crystal, symmetry, system, method, remark, result, observed
CoAuIn4, "P4/mmm, #123", -, HSE06, -, calculated band gap 0.00 eV, -
La438 (La4Ni3O8), "I4/mmm, #139", at 8 GPa, r2SCAN, -, lattice parameter a 3.882 Å; cell length c 25.68 Å; theoretical density 7.378 g/cc; avg. NN distance rNN 2.116 Å; shortest Ni nearest-neighbour distance 1.941 Å; maximum first-shell bond length around nickel 1.942 Å, "La4Ni3O8 (I4/mmm) at ambient pressure: a = 3.963, c = 26.037 Å (15 K, neutron powder diffraction)"
Na4ScNp3S8, "R-3m, #166", -, r2SCAN, -, valence-band effective DOS at 300 K 1.1e+20 cm⁻³; energy offset ΔE to the next same-spin valence band 0.00 eV; energy separation between the spin-up and spin-down valence-band maxima 2.23 eV, -
CaAu2O4, "I41/a, #88", "Li_{Ca} center, in equilibrium with the phases into which the crystal would decompose", r²SCAN with HSE06 band edges, further charges may be stable, defect formation enthalpy with the Fermi energy at midgap 1.99 eV, -
Mn2Ni3Rh3, Pmmm, -, r2SCAN, -, G 94.5 GPa; Young's modulus of elasticity 244 GPa; Poisson's ratio 0.29; theoretical density 9.82 g/cc; K 195 GPa; elastic anisotropy index Aᵁ 0.94, -
Ta4Rh5Ga, "Pmmm, #47", -, r2SCAN, -, Ta 5d orbital occupancy per atom 3.8; occupied Ta 5d band center relative to the Fermi level -2.82 eV; Rh 4d orbital occupancy per atom 8.2; occupied Rh 4d band center relative to the Fermi level -3.20 eV; Ga 4s orbital occupancy per atom 1.1; occupied Ga 4s band center relative to the Fermi level -7.43 eV, -
silicon carbide (SiC), "P3m1, #156", -, r2SCAN, -, conduction band edge slope dE_c/dT at 300 K with fixed lattice parameters -0.09 meV/K; CBM ZPR (fixed lattice) -82 meV; CBM renormalization at 300 K without thermal expansion -93 meV, -
Cs2Y2NpSe6, C2/m, -, r²SCAN+rVV10, -, formation energy relative to the convex hull 0.0 meV/atom; cohesive energy per atom 4.79 eV atom⁻¹; theoretical density 5.05 g/cc; formation enthalpy with spin-orbit coupling -1.934 eV atom⁻¹, -
Fe2Ni, "Cmcm, #63", -, r2SCAN, -, calculated band gap 0.00 eV, -
Cu4Au5Zn, "P4/mmm, #123", -, r2SCAN, -, 3d-projected local density of states at the Fermi level per eV per copper atom 0.10; 5d-projected local density of states at the Fermi level per eV per gold atom 0.080; 3d-projected local density of states at the Fermi level per eV per zinc atom 0.006, -
BN (0001) [P63/mmc]/AgAlS2 (101) [I-42d] heterojunction, -, -, r²SCAN+rVV10 with HSE06 band edges, -, band offset VBM(film) − VBM(substrate) -0.546 eV; band offset CBM(film) − CBM(substrate) 1.78 eV, -
Sr2Pd4GeAs3, "P-4m2, #115", -, r2SCAN, -, G 29.1 GPa; Young's modulus of elasticity 79.1 GPa; Poisson's ratio 0.36; theoretical density 7.51 g/cc; K 94.2 GPa; elastic anisotropy index Aᵁ 0.26, -
La2Ni2Zn, "Immm, #71", -, r2SCAN, -, compression modulus 74 GPa, -
HfPd2Zn2, C2/c, -, r2SCAN, -, CIE 1976 lightness 78; colour parameter a* 2; colour coordinate b* 4; C*ab 5, -
TlCr5Se8, C2/m, -, r²SCAN+D3, D3 may have made this false, calculated direct gap Eg^dir 0.65 eV, -
MnZn2CoSe4, P-42m, -0.75% uniaxial strain along [001], TM, -, maximum site-projected spin moment 4.137 μB, -
Ti3Sn7O20, "Cmmm, no. 65", "holmium-on-tin substitution, 2c site (0.5, 0, 0.5), most favorable growth conditions for this defect", r²SCAN with HSE06 band edges, further charges may be stable, E_form at the VBM (q = -1) 2.82 eV, -
Sc2TeSe2, "Fddd, #70", -, r²SCAN+rVV10, -, formation enthalpy -1.78 eV atom⁻¹, -
Ag3ZnGa3, "P63/m, #176", -, r2SCAN, -, real part of the dielectric constant at a wavelength of 633 nm -32; imaginary permittivity ε″ at 633 nm 26, -
In3Ga5P2Sb6, "Pmm2, #25", "As_{P} center (next to 2 Ga and 2 In), 1 in 4", r2SCAN, -, lattice parameter a 4.327 Å; b lattice parameter 4.337 Å; cell length c 24.67 Å; average distance from the dopant site to its 4 nearest neighbors 2.611 Å; change in cell volume per atom 0.655 %, -
monoclinic HfO2, P21/c, Ca on Hf's site next to Ta on Hf's site, HSE06, shallow levels aren't counted, lowest stable charge state q_min -3 e, -
ThGeSe, "I4/mmm, #139", -, r2SCAN, -, unscreened free-carrier plasma energy ħω_p 3.44 eV; smallest principal Drude plasma energy ħω_p 0.99 eV; lowest plasmon energy ħω_pl 17.19 eV; solar absorptivity of the opaque material 54 %; visible light transmittance of a 10 nm film 42 %; hyperbolic spectral bandwidth Δ(ħω) 0.88 eV, -
antiperovskite Ca3BiN, Pm-3m, -, r2SCAN, -, vibrational free energy at 50 K 36 meV/atom; vibrational free energy at 100 K 32 meV/atom; vibrational free energy at 200 K 14 meV/atom; vibrational free energy at 298 K -14 meV/atom; vibrational free energy at 600 K -142 meV/atom; vibrational free energy at 1000 K -371 meV/atom, -
In7GaP2As6, "Pmm2, #25", +2% biaxial strain in the (001) plane, B3LYP, -, calculated band gap 0.58 eV, -